Calculated properties

rhombohedral Pd2Y3 (space group #148), point defect H_i (q = 0), supercell of 30 atoms / r2SCAN meta-GGA / largest shift of a host atom 0.014 Å
monoclinic Ca3TeSe2 (space group #11) / r2SCAN meta-GGA / volume 28.2 Å³ per atom
RbNaCeO3 (space group P21/m) / r2SCAN meta-GGA / hole mass (at 23° from the normal to the bc plane) 1.8 m_e / hole mass (along b) 8.1 m_e / hole mass (at 9° from [10−1]) 14 m_e
HfV3B4 (space group Pmm2) / r2SCAN meta-GGA / resistivity times mean free path along worst axis 28.9 ×10⁻¹⁶ Ω m²
monoclinic FeBaF5 (space group #14) / r²SCAN+U / electrons per atom (filled shells, Ba 5p) 6.0 / band centre from the valence band top (filled shells, Ba 5p) -8.98 eV / electrons per atom (filled shells, Fe 3d) 5.5 / band centre from the valence band top (filled shells, Fe 3d) -5.02 eV / electrons per atom (filled shells, F 2p) 5.7 / band centre from the valence band top (filled shells, F 2p) -2.05 eV
orthorhombic SnHgCu2S4 (space group #31) / HSE06 hybrid DFT / calculated smallest direct gap 0.742 eV; vs measured: SnHgCu2S4 (I-42m): band gap 0.9 eV (powder, diffuse reflectance)
Ca5CuGa4 (space group P4/mmm) / r2SCAN meta-GGA / field gradient Vzz (Cu) -0.54 ×10²¹ V/m² / field gradient's asymmetry (Cu) 0.00 / quadrupole coupling size (Cu) 2.86 MHz / highest NQR line (Cu) 1.43 MHz
orthorhombic CrMo3 (space group #65) / r2SCAN meta-GGA / field gradient Vzz (Cr) 2.05 ×10²¹ V/m² / field gradient's asymmetry (Cr) 0.39 / quadrupole coupling size (Cr) 7.42 MHz / highest NQR line (Cr) 3.81 MHz
hexagonal NiMn3 (space group #194) / r2SCAN meta-GGA / magnetic moment 0.89 μB per atom
MnNiPdO6 (space group P312) / HISS / largest spin moment on one atom 2.830 μB
orthorhombic HfSc3Si8 (space group #25) / r2SCAN meta-GGA / nearest neighbours (Si–Si) 2.35 Å / nearest neighbours (Sc–Si) 2.71 Å / nearest neighbours (Hf–Si) 2.72 Å
hexagonal CuY (space group #194) / HSE06 hybrid DFT / lowest optical phonon at the zone centre (negative if imaginary) 12.28 cm⁻¹
PbSi2Ge3 (space group P3m1), on the lattice of SnSi2Ge3 / r2SCAN meta-GGA / lowest optical phonon at the zone centre (negative if imaginary) 24.96 cm⁻¹
monoclinic Hf4CaSr3O12 (space group #6), point defect V_Sr, on the 1b lattice site at 0.5, 0.5, 0.44 / HSE06 hybrid DFT / transition level above valence band (+2/+1) 0.48 eV / transition level below conduction band (+2/+1) 5.43 eV / transition level above valence band (-1/-2) 0.95 eV / transition level below conduction band (-1/-2) 4.96 eV
cubic Zn4B6O12S (space group #217) / r2SCAN meta-GGA / calculated band gap 5.37 eV
MgZnSe2 (space group P-4m2), Er on Zn's site / r²SCAN+rVV10 with HSE06 band edges (remark: further charges may be stable; 4f levels left out) / transition level above valence band (+1/0) 2.90 eV / transition level below conduction band (+1/0) 0.04 eV
hexagonal Ir3Sc3Ge2Si (space group #189) / r2SCAN meta-GGA / shear modulus 104 GPa / Young's modulus 262 GPa / Poisson ratio 0.26 / density 10.2 g/cm³ / hydrostatic bulk modulus 179 GPa / universal anisotropy index 0.03
orthorhombic PuAcO5 (space group #71) / r2SCAN meta-GGA / magnetic moment 0.00 μB per atom
hexagonal Ti3C2S (space group #194) / PBEsol+DMFT at 600 K with a fixed double counting, paramagnetic / paramagnet's gap by DMFT 0.0 eV / mass enhancement by DMFT 1.13 / electronic heat capacity coefficient γ by DMFT, per formula unit 3.7 mJ/(mol K²) / largest instantaneous local moment along one axis by DMFT 1.53 μB / paramagnet's largest lasting local moment along one axis by DMFT 0.06 μB
hexagonal MoO3 (space group #173), under biaxial strain of +1.2% in the (10-10) plane / r2SCAN meta-GGA / volume 12.4 Å³ per atom; vs measured: unstrained MoO3 (Pnma): volume 12.68 Å³/atom (diffraction)
orthorhombic CoRu3Hf4 (space group #47), under biaxial strain of -1% in the (001) plane / GGA-PBEsol / volume 15.9 Å³ per atom
tetragonal NaHTe (space group #129) / SevenNet-l3i5+D3(BJ) (machine-learned potential) (remark: without LO-TO splitting) / highest zone-center phonon 2150 cm⁻¹
C2H4O2 (space group Pna21) / r²SCAN+rVV10 / formation energy -0.69 eV per atom
pyrochlore In2Pt2O7, holes in the valence band / HSE06 + SOC / highest power factor over relaxation time (300 K) 5.2 ×10¹⁰ W/(m K² s) / highest power factor over relaxation time (600 K) 14 ×10¹⁰ W/(m K² s) / highest power factor over relaxation time (900 K) 21 ×10¹⁰ W/(m K² s)